Calculated properties

Compound  Symmetry  Case  Functional  Remark  Result  experimental value
Ir2RbAs2  No. 139  -  HSE06  -  E_form -0.57 eV/atom  -
triiodoborane  No. 176  -  r2SCAN+rVV10  -  distance to the convex hull 0.0 meV/atom; cohesive energy of the solid 2.73 eV/atom; theoretical density 4.28 g cm⁻³; formation energy E_f calculated with spin–orbit coupling (SOC) -0.055 eV/atom  cohesive energy 2.38 eV per atom (heats of formation), density 3.96 g/cm³ (298 K), formation enthalpy -37 kJ/mol
Y6Te2S  C2/m  -  HSE06  -  theoretical energy band gap 0.00 eV  -
Sc2MgIr5B2  P4/mbm  -  r2SCAN  -  optical dielectric constant (real part, 633 nm) 11; imaginary part of the dielectric function at 633 nm 24  -
Pd4SrP2  No. 65  -  r2SCAN  -  Sr 4d PDOS at E_F (states/eV/Sr atom) 0.34; Pd 4d PDOS at E_F (states/eV/Pd atom) 0.38; P 3p PDOS at E_F (states/eV/P atom) 0.44  -
SrCr2O4  P21/m  -  r2SCAN+U  -  elastic constant C46 -1.8 GPa  -
2H-tungsten(IV) selenide  -  -  r2SCAN+rVV10 shifted to the HSE06 gap  -  static refractive index n(0) 3.44; optical dielectric constant 11.9; n at 589 nm 4.30; static electronic birefringence 0.666; Δn at 589 nm 1.517; E_onset (direct absorption, α = 1/μm) 1.94 eV  refractive index 4.5 (at 589 nm, only one index listed), size of the birefringence 1.34 (layered, uniaxial, at 1550 nm, optically negative, spectroscopic ellipsometry)
β1-potassium hexafluorouranate(IV)  -  -  HSE06  -  theoretical energy band gap 3.53 eV  -
indium metaphosphate  No. 9  -  r2SCAN  -  bulk modulus K 50 GPa  -
AuCu2Pt  No. 123  -  r2SCAN  -  unscreened Drude plasma frequency ħω_p 6.92 eV; lowest of the three principal unscreened plasma energies 6.82 eV; plasmonic quality factor −ε_1/ε_2 at 633 nm 0.47; solar absorptance of an opaque sample 31 %; T_vis of a 10 nm film 25 %; energy width ΔE of the hyperbolic window 0.00 eV  -
ThCr2Si2-type Ir2TbSi2  -  (001) face, top layer Tb, then Si and, on the other side, top layer Si, then 2 Ir  r2SCAN  -  averaged surface energy E_surf 1.70 J/m2; mean surface stress (f_xx + f_yy)/2 (tension positive) 0.3 N/m  -
Li4TmY3Te8  R-3m  -  r2SCAN+rVV10  -  distance between the nearest lithium and tellurium atoms 3.02 angstrom; distance between the nearest thulium and tellurium atoms 3.04 angstrom; distance between the nearest yttrium and tellurium atoms 3.07 angstrom  -
Sn2Ca3O7  No. 36  -  r2SCAN  -  n (E ∥ a) 1.922; n (E ∥ b) 1.939; n (E ∥ c) 1.938  -
Sn6Fe4La  No. 121  -  r2SCAN  -  EFG tensor eigenvalue V_zz for La 7.00 ×10²¹ V/m²; asymmetry parameter η of the La EFG tensor 0.00; unsigned quadrupole coupling constant (QCC) of La 34.8 MHz; highest zero-field quadrupole resonance frequency of the La nuclei 7.47 MHz; EFG tensor eigenvalue V_zz for Fe -4.81 ×10²¹ V/m²; asymmetry parameter η of the Fe EFG tensor 0.31  -
Ti3Ta2N4  P-3m1  -  r2SCAN  -  formation energy with respect to competing phases 32 meV/atom; density of states at the Fermi level 0.46 per eV per atom  -
AgAsSeO6  P312  at 600 K  r2SCAN  -  phonon thermal conductivity 3.0 W/(m K); k_L (no isotope scattering) 3.0 W/(m K); κ_lat (grain size 100 nm) 2.9 W/(m K); phononic thermal diffusivity 0.97 mm²/s; ρc_v 3.13 MJ/(m³ K); heat-capacity-weighted anharmonic linewidth-to-frequency ratio in percent 3.3  -
Ca2Au2In3  C2/m  -  r2SCAN  -  reflectivity for light of wavelength 450 nm 60 %; reflectivity for light of wavelength 550 nm 63 %; reflectivity for light of wavelength 633 nm 67 %; reflectivity for light of wavelength 650 nm 68 %  -
GaIr2SrGe  No. 129  -  r2SCAN  -  distance between the nearest iridium and germanium atoms 2.49 angstrom; distance between the nearest iridium and gallium atoms 2.54 angstrom; distance between the nearest strontium and iridium atoms 3.24 angstrom  -
AuPdVTa  No. 99  -  r2SCAN  -  Ta 5d PDOS at E_F (states/eV/Ta atom) 0.33; V 3d PDOS at E_F (states/eV/V atom) 0.76; Pd 4d PDOS at E_F (states/eV/Pd atom) 0.097; Au 5d PDOS at E_F (states/eV/Au atom) 0.085  -
Mg4Sb2O9  P-1  121Sb Mössbauer spectrum  r2SCAN  -  average isomer shift relative to InSb 7.79 mm/s  -
PdNb2  No. 140  (101) face, d_slab = 9.9 Å  AM05  -  E_vac − E_F 3.81 eV  -
titanium orthosilicate  No. 88  -  PBEsol  doubtful  hole eff. mass (directional harmonic avg.) 1.382 m₀  -
sodium carbodiimide  No. 12  -  the study of doping limits (r2SCAN+rVV10, against HSE06's band edges)  -  E_C − E_F at the n-type doping limit 0.44 eV; lowest Fermi level attainable by p-type doping, referenced to the VBM 1.08 eV  -
ZnAl2Te4  I-4  -  HSE06  -  theoretical E_g (direct) 2.53 eV; theoretical band gap with SOC 2.23 eV  -